Calculated properties

Formula & Space group & Case & measured & Method & Remark & Result \\
\hline
A-site-ordered perovskite NaCu3Ru4O12 & - & - & - & r2SCAN & - & constant-volume heat capacity at 50 K 38 J/(mol K); constant-volume heat capacity at 100 K 144 J/(mol K); constant-volume heat capacity at 200 K 298 J/(mol K); constant-volume heat capacity at 298 K 382 J/(mol K); constant-volume heat capacity at 600 K 464 J/(mol K); constant-volume heat capacity at 1000 K 486 J/(mol K) \\
BaMg6Sn4 & P-6m2, No. 187 & - & - & r2SCAN & - & energy above the convex hull 103 meV atom⁻¹; atomization energy per atom 2.61 eV per atom; total DOS at the Fermi energy 0.23 per eV per atom; unenhanced Sommerfeld coefficient γ 5.8 mJ/(mol K²); mass density 4.36 g/cm³; E_form (SOC) -0.306 eV per atom \\
Sc2SnSb & Cmcm & - & - & r2SCAN & - & energy above the convex hull 23 meV atom⁻¹; atomization energy per atom 4.35 eV per atom; total DOS at the Fermi energy 0.38 per eV per atom; unenhanced Sommerfeld coefficient γ 3.52 mJ/(mol K²); mass density 5.56 g/cm³; E_form (SOC) -0.886 eV per atom \\
RuBiSe & P21/c & - & - & r2SCAN & - & lowest zone-centre optic mode frequency (negative when imaginary) 72.25 cm-1; average linear CTE at 300 K 7.853 10⁻⁶/K; Grüneisen constant γ at 300 K 1.504; constant-pressure heat capacity (Cp) at 300 K 71.34 J/(mol K); S at 298.15 K 100.29 J/(mol K) \\
PrAg2Ge2 & I4/mmm, No. 139 & - & - & r2SCAN & - & energy above the convex hull 0.0 meV atom⁻¹; total DOS at the Fermi energy 0.22 per eV per atom; unenhanced Sommerfeld coefficient γ 2.55 mJ/(mol K²); mass density 8.13 g/cm³ \\
LaCuOS (lanthanum copper oxysulfide) & P4/nmm, No. 129 & - & - & r2SCAN & - & average linear CTE at 300 K 16.11 10⁻⁶/K; Grüneisen constant γ at 300 K 1.944; constant-pressure heat capacity (Cp) at 300 K 92.32 J/(mol K); S at 298.15 K 126.28 J/(mol K) \\
VW3 & Fm-3m, No. 225 & - & - & r2SCAN & - & energy above the convex hull 0.0 meV atom⁻¹; atomization energy per atom 7.24 eV per atom; total DOS at the Fermi energy 0.39 per eV per atom; unenhanced Sommerfeld coefficient γ 3.72 mJ/(mol K²); mass density 16.44 g/cm³; E_form (SOC) -0.081 eV per atom \\
Ba3ScHf2O9 & P-3m1 & - & - & r2SCAN & - & energy above the convex hull 32 meV atom⁻¹; atomization energy per atom 6.68 eV per atom; total DOS at the Fermi energy 0.37 per eV per atom; unenhanced Sommerfeld coefficient γ 13.2 mJ/(mol K²); mass density 7.25 g/cm³; E_form (SOC) -3.452 eV per atom \\
LiGaGeO4 & R-3 & - & - & r2SCAN & - & vibrational contribution to the entropy at 50 K 7.7 J/(mol K); vibrational contribution to the entropy at 100 K 29.4 J/(mol K); vibrational contribution to the entropy at 200 K 78.4 J/(mol K); vibrational contribution to the entropy at 298 K 121.8 J/(mol K); vibrational contribution to the entropy at 600 K 221.9 J/(mol K); vibrational contribution to the entropy at 1000 K 305.2 J/(mol K) \\
TbSb & Fm-3m & - & - & r2SCAN+rVV10 & 4f levels left out & energy above the convex hull 0.0 meV atom⁻¹; total DOS at the Fermi energy 0.12 per eV per atom; unenhanced Sommerfeld coefficient γ 0.54 mJ/(mol K²); mass density 7.88 g/cm³; E_form (SOC) -1.410 eV per atom \\
A15 Mo3Ge & Pm-3n & - & - & r2SCAN & - & constant-volume heat capacity at 50 K 16.0 J/(mol K); constant-volume heat capacity at 100 K 54.0 J/(mol K); constant-volume heat capacity at 200 K 84.0 J/(mol K); constant-volume heat capacity at 298 K 92.4 J/(mol K); constant-volume heat capacity at 600 K 98.0 J/(mol K); constant-volume heat capacity at 1000 K 99.2 J/(mol K) \\
Ag2SiO3 (silver metasilicate) & P212121, No. 19 & - & standard entropy = 177.49 J/(mol K) & r2SCAN & - & vibrational contribution to the entropy at 50 K 23.4 J/(mol K); vibrational contribution to the entropy at 100 K 57.0 J/(mol K); vibrational contribution to the entropy at 200 K 111.6 J/(mol K); vibrational contribution to the entropy at 298 K 153.0 J/(mol K); vibrational contribution to the entropy at 600 K 240.6 J/(mol K); vibrational contribution to the entropy at 1000 K 312.0 J/(mol K) \\
ZnSnAsP & Cc, No. 9 & - & - & r2SCAN & - & vibrational contribution to the entropy at 50 K 16.0 J/(mol K); vibrational contribution to the entropy at 100 K 45.2 J/(mol K); vibrational contribution to the entropy at 200 K 95.2 J/(mol K); vibrational contribution to the entropy at 298 K 130.4 J/(mol K); vibrational contribution to the entropy at 600 K 196.8 J/(mol K); vibrational contribution to the entropy at 1000 K 247.2 J/(mol K) \\
BaZn(BO3)F & P-6 & - & - & r2SCAN & - & vibrational contribution to the entropy at 50 K 16.8 J/(mol K); vibrational contribution to the entropy at 100 K 52.5 J/(mol K); vibrational contribution to the entropy at 200 K 114.1 J/(mol K); vibrational contribution to the entropy at 298 K 161.0 J/(mol K); vibrational contribution to the entropy at 600 K 261.1 J/(mol K); vibrational contribution to the entropy at 1000 K 343.0 J/(mol K) \\
BaAu6In4 & P-6 & - & - & r2SCAN & - & energy above the convex hull 34 meV atom⁻¹; atomization energy per atom 3.34 eV per atom; total DOS at the Fermi energy 0.44 per eV per atom; unenhanced Sommerfeld coefficient γ 11.6 mJ/(mol K²); mass density 11.97 g/cm³; E_form (SOC) -0.416 eV per atom \\
ScNi4Bi & F-43m, No. 216 & - & - & r2SCAN & - & energy above the convex hull 144 meV atom⁻¹; atomization energy per atom 4.36 eV per atom; total DOS at the Fermi energy 1.01 per eV per atom; unenhanced Sommerfeld coefficient γ 14.28 mJ/(mol K²); mass density 9.67 g/cm³; E_form (SOC) -0.177 eV per atom \\
V4C3O & Cmmm & - & - & PBEsol+DMFT & - & coefficient of the T-linear term in the electronic heat capacity 11.616 mJ/(mol K²) \\
HfTaWB4 & Imm2 & - & - & a learned potential, harmonic, on a structure that the potential relaxed and DFT didn't & - & upper-to-lower edge frequency ratio of the lowest phonon band gap (machine-learning potential, 1 if no gap) 2.02; zero-point vibrational energy (ZPVE) from a machine-learning interatomic potential 77.0 meV atom⁻¹; vibrational entropy at 298 K from a machine-learning potential 120.4 J/(mol K) \\
BN (boron nitride) & F-43m, No. 216 & - & heat capacity = 15.6 J/(mol K) (cubic) & r2SCAN, quasi-harmonic to first order, at constant pressure, with the electrons' part, if any & - & constant-pressure heat capacity C_p at 300 K computed with the r2SCAN functional 16.2 J/(mol K) \\
Co8Pt & I4/mmm & -0.5% uniaxial strain along [110] & - & PBEsol+DMFT & - & coefficient of the T-linear term in the electronic heat capacity 112.23 mJ/(mol K²) \\
ScVRh4Ga2 & P4/mmm & - & - & r2SCAN & - & energy above the convex hull 20 meV atom⁻¹; atomization energy per atom 5.33 eV per atom; total DOS at the Fermi energy 0.53 per eV per atom; unenhanced Sommerfeld coefficient γ 10.00 mJ/(mol K²); mass density 9.43 g/cm³ \\
phenacite-type zinc germanate (Zn2GeO4) & - & - & standard entropy = 145.12 J/(mol K) (298.15 K) & r2SCAN & - & vibrational contribution to the entropy at 50 K 11.9 J/(mol K); vibrational contribution to the entropy at 100 K 42.0 J/(mol K); vibrational contribution to the entropy at 200 K 100.8 J/(mol K); vibrational contribution to the entropy at 298 K 147.7 J/(mol K); vibrational contribution to the entropy at 600 K 251.3 J/(mol K); vibrational contribution to the entropy at 1000 K 335.3 J/(mol K) \\
pyrite-type magnesium fluoride (MgF2) & - & - & MgF2 (P42/mnm): linear thermal expansion coefficient = 11.1 10⁻⁶/K (polycrystal, 293 K), heat capacity = 61.6 J/(mol K) (298 K), standard entropy = 13.68 cal/(mol K) (single crystal, 298.15 K, adiabatic calorimetry); MgF2 (rutile, P42/mnm): Grüneisen parameter = 1.207 (298 K, using Hill average bulk modulus, pulse ultrasonic) & r2SCAN & - & lowest zone-centre optic mode frequency (negative when imaginary) 128.0 cm-1; average linear CTE at 300 K 11.73 10⁻⁶/K; Grüneisen constant γ at 300 K 1.258; constant-pressure heat capacity (Cp) at 300 K 61.05 J/(mol K); S at 298.15 K 54.33 J/(mol K) \\
beta-cristobalite SiO2 & I-42d & - & SiO2 (P3121): heat capacity = 44.4 J/(mol K) (298.15 K, evaluated compilation); SiO2 (amorphous, fused silica): linear thermal expansion coefficient = 0.54 10⁻⁶/K (fibre); SiO2 (quartz, P3121): standard entropy = 41.4 J/(mol K) (298 K, calorimetry); SiO2 (α quartz, P3121): linear thermal expansion coefficient = 7.8 10⁻⁶/K (single crystal, along c); SiO2 (α): Grüneisen parameter = 0.7; SiO2 (α-quartz, P3121): linear thermal expansion coefficient = 13.2 10⁻⁶/K (single crystal, in the basal plane) & r2SCAN & - & average linear CTE at 300 K 9.634 10⁻⁶/K; linear thermal expansion coefficient perpendicular to the c axis at 300 K 15.36 10⁻⁶/K; α_c at 300 K -1.808 10⁻⁶/K; Grüneisen constant γ at 300 K 0.407; constant-pressure heat capacity (Cp) at 300 K 44.28 J/(mol K); S at 298.15 K 40.59 J/(mol K) \\